With PBEsol, we obtain for Cs$_2$LiSb in F-43m a lowest zone-center optical phonon frequency (negative if imaginary) of 66.21 cm-1 and a birefringence n$_∥$ − n$_⊥$ relative to the optic axis of 0.000.
With BEEF-vdW, we obtain for In$_4$GaAsSb$_4$ in Imm2 a computed VBM–CBM gap of 0.00 eV.
Calculations on La2IrPd in Amm2 with r2SCAN yield a V$_{zz}$ at the Pd nucleus of 6.96 ×10²¹ V/m², an asymmetry parameter of the electric field gradient at Pd of 0.11, a magnitude of the Pd quadrupole coupling constant of 111 MHz and a Pd NQR frequency ν$_{NQR}$ (highest line) of 33.3 MHz.
Calculations on interstitial H in BiScO3 in C2/c with the study of a defect (r2SCAN, against HSE06's band edges) yield a defect formation energy E$_f$ (E$_F$ at midgap, most favorable chemical potentials) of 0.41 eV.
Calculations on Ba$_3$Sr$_2$Si$_2$N$_6$ in C2/c with r2SCAN yield a second-order elastic constant C$_{44}$ of 41.2 GPa, a second-order elastic constant C$_{55}$ of 38.3 GPa, a second-order elastic constant C$_{66}$ of 33.4 GPa, a second-order elastic constant C$_{15}$ of 1.0 GPa, a second-order elastic constant C$_{25}$ of -8.4 GPa and a second-order elastic constant C$_{35}$ of -8.0 GPa.
With r2SCAN+rVV10 shifted to the HSE06 gap, we obtain for Na$_2$LiScBr$_6$ in R3 a static refractive index n(0) of 1.83, an electronic part of the relative permittivity (ε$_{el}$) of 3.34, an index of refraction n for 589 nm light of 1.88, a birefringence Δn at long wavelengths of 0.004, a Δn(589 nm) of 0.006 and an Abbe number (ν$_d$) of 24.
With r2SCAN+rVV10, we obtain for K2AgLaBr6 in P21/c a V$_{zz}$ at the La nucleus of 1.52 ×10²¹ V/m², an asymmetry parameter of the electric field gradient at La of 0.49, a magnitude of the La quadrupole coupling constant of 7.59 MHz and a La NQR frequency ν$_{NQR}$ (highest line) of 1.59 MHz.
With r2SCAN+rVV10, we obtain for KNaRuCl$_6$ in P-31c a CBM effective mass of 30.00 m_0.
With r2SCAN, we obtain for RhIn/H-terminated diamond(001) an interfacial energy per unit area (γ$_{int}$) of 1.44 J/m^2.
Calculations on Na2Ca3Br6Cl2 in R-3m with r2SCAN+rVV10 yield an atomic volume of 31.6 Å³ per atom.
Calculations on Rb$_3$BAs$_2$ in C2/c with HSE06 yield an atomic volume of 35.3 Å³ per atom. Experiment gives it a volume of 34.62 Å³/atom (diffraction).
Calculations on Th$_2$Fe$_3$B$_6$ in Cmmm with r2SCAN yield a compression modulus of 175 GPa.
Calculations on Pm-3m ScPd3(111) on P63mc AlN(11-20) with r2SCAN+rVV10 with HSE06 band edges (remark: this method failed a lab check: a barrier's change between two metals on one substrate) yield a φ$_{Bn}$ of 3.01 eV and a φ$_{Bp}$ of 2.63 eV.
With r2SCAN+U, we obtain for Rb$_2$NaMnF$_6$ in I4/mmm a Mn–F nearest-neighbor distance of 1.87 Å, a Na–F nearest-neighbor distance of 2.25 Å and a Rb–F nearest-neighbor distance of 2.94 Å.
With r2SCAN, we obtain for BiSc$_3$(BO$_3$)$_4$ in R32 an electron DOS effective mass of 3.6 m_0, an effective DOS N$_c$ (T = 300 K) of 1.7e+20 per cm³, a ΔE to next CB of 0.26 eV, a hole effective mass m$_p$* of 4.0 m_0, a valence-band density-of-states effective mass of 4.9 m_0 and a VB effective density of states at 300 K of 2.8e+20 per cm³.
Calculations on YNiPd in Imma with r2SCAN yield a D(E$_F$) of 0.46 per eV per atom.